Compound  Space group  System  Theory  Calculated band gap [eV]  lab value
triclinic Li$_2$C$_2$N$_8$·2H$_2$O  P$\bar{1}$  -  r2SCAN+rVV10  4.62  -
MgZnSn2P4O16  C2/m  -  r2SCAN+rVV10  3.53  -
anti-ReO3 Cu$_3$N  -  -  MS2  0.18  band gap = 1.75 eV
Ba3Lu4O9  R3  +0.75% shear strain between [1-100] and [0001]  HSE06  5.00  unstrained Ba3Lu4O9 (R3): band gap = 5.64 eV (powder, diffuse reflectance)